{"formula": "RhLa2S", "sg": "Cmcm, #63", "xc": "r2SCAN+rVV10", "CIELAB lightness": 73, "a*": 2, "b*": 3, "C*ab": 4}
{"formula": "MgCa2N2", "sg": "P21/c, #14", "xc": "r²SCAN", "volume [Å³/atom]": 15.7}
{"formula": "Rh3P3I5Cl", "sg": "P31m, #157", "xc": "MACE-MPA-0+D3(BJ) (machine-learned potential)", "E_f [eV atom⁻¹]": -0.59}
{"formula": "Mg6Te5Se", "sg": "C2/m, #12", "case": "-3.6% axial strain in the [010] direction", "xc": "LAK", "volume [Å³/atom]": 25.5}
{"formula": "SnSc2NiO6", "sg": "R3, #146", "xc": "r2SCAN+U", "EFG Vzz (Ni) [×10²¹ V/m²]": -0.149, "nickel electric field gradient (EFG) asymmetry parameter": 0.00, "Ni quadrupolar coupling constant CQ (absolute value) [MHz]": 0.583, "highest nuclear quadrupole resonance frequency of nickel [MHz]": 0.292, "EFG Vzz (Sn) [×10²¹ V/m²]": 2.25, "tin electric field gradient (EFG) asymmetry parameter": 0.00}
{"formula": "Ni3V2B2", "sg": "Cmmm, #65", "xc": "r²SCAN", "DOS at EF [per eV per atom]": 0.78}
{"formula": "Be2TeSe", "sg": "I-42d, #122", "xc": "r²SCAN", "volume [Å³/atom]": 19.8}
{"formula": "ScNbO4", "sg": "Cmc21", "xc": "PBEsol", "volume [Å³/atom]": 12.6}
{"formula": "Y2Ru3Ge5", "sg": "Ibam", "case": "electrons", "xc": "HSE06 + SOC", "maximum PF/τ at room temperature [×10¹⁰ W/(m K² s)]": 5.1, "maximum PF/τ at 600 K [×10¹⁰ W/(m K² s)]": 3.2, "maximum PF/τ at 900 K [×10¹⁰ W/(m K² s)]": 0.86}
{"formula": "tetrafluorobenzene", "sg": "P21/c, #14", "xc": "r2SCAN+rVV10", "hull distance [meV/atom]": 319, "cohesive energy per atom [eV atom⁻¹]": 5.20, "crystal density [g/cm³]": 1.96}
{"formula": "HgBaSe2", "sg": "Pmc21, #26", "measured": "volume = 30.76 Å³/atom (153 K, diffraction)", "xc": "r²SCAN", "volume [Å³/atom]": 32.0}
{"formula": "Rh2TaTe6", "sg": "C2/m, #12", "xc": "r2SCAN+rVV10", "bare intraband plasma frequency ħω_p [eV]": 3.00, "minimum unscreened plasma energy over polarizations [eV]": 2.37, "energy of the lowest plasmon mode [eV]": 18.65, "αs (opaque sample) [%]": 48, "fraction of daylight transmitted by a 10-nm-thick film [%]": 27, "hyperbolic window width [eV]": 0.00}
{"formula": "Ta3Cu", "sg": "Pm-3n", "xc": "PET-OMAD-S (machine-learned potential)", "longitudinal sound velocity vl (polycrystalline) [km s⁻¹]": 4.127, "vt (polycrystal) [km s⁻¹]": 2.039, "θD from elastic constants [K]": 268.8}
{"formula": "AlMo", "sg": "Fd-3m, #227", "xc": "r²SCAN", "reflectance (λ = 450 nm) [%]": 50, "reflectance (λ = 550 nm) [%]": 47, "reflectance (λ = 633 nm) [%]": 62, "reflectance (λ = 650 nm) [%]": 63}
{"formula": "OI-hafnium(IV) oxide", "case": "S-on-O substitution, 8c site (0.13, 0.71, 0.37), most favorable growth conditions for this defect", "xc": "r2SCAN with HSE06 band edges", "remark": "further charges may be stable", "formation energy at the VBM for charge state +4 [eV]": -4.17, "formation energy at the VBM for charge state +3 [eV]": -2.23, "formation energy at the VBM for charge state +2 [eV]": -1.64, "formation energy at the VBM for charge state +1 [eV]": 0.50, "formation energy at the VBM for charge state 0 [eV]": 2.11}
{"formula": "Zn2Pd2Y", "sg": "P21/m, #11", "xc": "r²SCAN", "modulus of rigidity (G) [GPa]": 20.8, "Young's modulus [GPa]": 58.0, "ν": 0.40, "crystal density [g/cm³]": 8.10, "bulk modulus B [GPa]": 89.2, "Ranganathan–Ostoja-Starzewski anisotropy index": 5.1}
{"formula": "Ti3Pd12Zn", "sg": "P4/mmm", "xc": "r²SCAN", "imaginary part of the interband dielectric function at 3 eV": 27, "imaginary part of the interband dielectric function at 5 eV": 6.2}
{"formula": "Ni3Sn4 on CdS(0001)", "xc": "r²SCAN", "interfacial energy γ [J/m^2]": 0.76}
{"formula": "SrCa3Ge2", "sg": "Pmc21", "xc": "r²SCAN", "rms vibrational amplitude of strontium along a single axis at T = 0 K [angstrom]": 0.047, "rms vibrational amplitude of calcium along a single axis at T = 0 K [angstrom]": 0.057, "rms vibrational amplitude of germanium along a single axis at T = 0 K [angstrom]": 0.047}
{"formula": "gadolinium orthoaluminate", "sg": "R-3c, #167", "measured": "GdAlO3 (Pnma): ordered moment = 6.1 μB (for Gd, below 0.83 of the Néel temperature, neutron diffraction)", "xc": "r²SCAN", "maximum local magnetic moment [μB]": 6.87, "saturation magnetization [T]": 0.00, "ferromagnetic stabilization energy relative to the lowest competing magnetic order [meV per magnetic atom]": -2.3}
{"formula": "CdSr2As2", "sg": "Cmc21, #36", "xc": "r2SCAN+rVV10", "spontaneous electric polarisation (Ps) [μC/cm²]": 11.7, "switching energy barrier ΔE (upper limit) [meV/atom]": 79.3, "upper bound on the polar well depth [meV/atom]": 79.3, "ideal polarisation reversal field (upper limit) [MV/cm]": 64.5, "energy of the nonpolar reference structure relative to the polar phase [meV/atom]": 79.3}
{"formula": "GaPOS3", "sg": "P1, #1", "xc": "r2SCAN shifted to the HSE06 gap", "n∞": 2.13, "ε∞": 4.56, "589 nm refractive index": 2.21, "long-wavelength Δn": 0.239, "birefringence Δn at 589 nm": 0.276, "Abbe no.": 21}
{"formula": "Bi3Mn6SeS2", "sg": "C2/m, #12", "xc": "PBEsol", "net spin moment [μB/atom]": 1.69}
{"formula": "Sn4HfSc", "sg": "Amm2, #38", "xc": "r²SCAN", "B0 [GPa]": 80}